Simulation summary

crystal; symmetry; experiment; functional; volume [Å³ per atom]
As; Pm-3m; As (R-3m): volume 21.30 Å³/atom (4 K, diffraction); DFT-PBE; 20.4